{"compound": "tetragonal SnTi2O6", "space_group": "P42/mnm, tetragonal", "method": "DFT-r2SCAN", "electronic part of the relative permittivity (εel)": 5.84, "lowest optical phonon frequency ω_opt(Γ) [cm⁻¹]": -63, "highest Γ-point phonon frequency including LO–TO splitting [cm⁻¹]": 793}
{"compound": "tetragonal Zr2HfSc", "space_group": "P4/mmm, tetragonal", "system": "V_{Sc}^×, 32 atoms per supercell, pure elements as reference", "method": "DFT-r2SCAN", "energy of formation [eV]": 2.47}
{"compound": "monoclinic Al3Zn3Ag2", "space_group": "C2/m, monoclinic", "method": "DFT-r2SCAN", "product of resistivity and electron mean free path along the least favourable axis [×10⁻¹⁶ Ω m²]": 22.3}
{"compound": "a-Ti29.9La4.1O66", "method": "r2SCAN+rVV10", "remark": "a learned potential made the glass", "cv (harmonic, 500 K) [J/g·K]": 0.722, "cv (harmonic, 600 K) [J/g·K]": 0.749}
{"compound": "P-3m1 Sm2O2S(01-11) on P21/c Ba2TiO4(001)", "method": "r2SCAN+rVV10 with HSE06 band edges", "remark": "4f levels left out", "valence band lineup (film measured from the substrate) [eV]": 1.14, "conduction band lineup (film measured from the substrate) [eV]": -0.691}
{"compound": "R-3m YOF(0001) on R-3m Ge4As2Te7(0001)", "method": "r2SCAN+rVV10", "work of separation (WoS) [J/m²]": 0.24, "shortest film–substrate distance [angstrom]": 3.17, "interface dipole [eV]": 0.07}
{"compound": "single-layer WSi2N4/Re(0001) interface", "method": "r2SCAN+rVV10", "energy per unit area to separate the interface into unrelaxed slabs [J/m²]": 0.500, "equilibrium interlayer distance deq [angstrom]": 3.18, "WF of the contact [eV]": 5.04, "sheet-induced vacuum level shift [eV]": -1.28}
{"compound": "trigonal TlKS", "space_group": "P3m1, trigonal", "method": "MACE-MPA-0 (machine-learned potential)", "ΔEf [eV/atom]": -0.72}
{"compound": "Ir5Au", "space_group": "Cmmm", "system": "-1% biaxial strain in the (100) plane", "method": "DFT-r2SCAN", "density of states within about 0.2 eV of the Fermi energy [states/eV per atom]": 1.228, "energy difference ΔE with respect to the unstrained lattice [meV atom⁻¹]": 5.003, "average of the two in-plane principal stresses (tension taken as positive) [GPa]": -5.397}
{"compound": "Ba2ThAg2Se5", "space_group": "C2/m", "system": "(010) surface, 6.5 Å film", "method": "DFT-HSE06", "surface electron affinity (EA) [eV]": 2.97}
{"compound": "hexagonal SnMn3", "space_group": "P63/mmc, hexagonal", "experiment": "C33 165.3 GPa (hexagonal kagome, antiferromagnetic, single crystal, 300 K, resonant ultrasound spectroscopy), C44 52 GPa (hexagonal kagome, antiferromagnetic, single crystal, 300 K, resonant ultrasound spectroscopy), C66 50.8 GPa (hexagonal kagome, antiferromagnetic, single crystal, 300 K, resonant ultrasound spectroscopy)", "method": "vdW-DF-cx", "elastic modulus C33 [GPa]": 256, "elastic modulus C44 [GPa]": 35.8, "elastic modulus C66 [GPa]": 71.3}
{"compound": "rhombohedral MgB2GeO6", "space_group": "R-3, rhombohedral", "method": "DFT-PBEsol", "V/N [Å³/atom]": 8.8}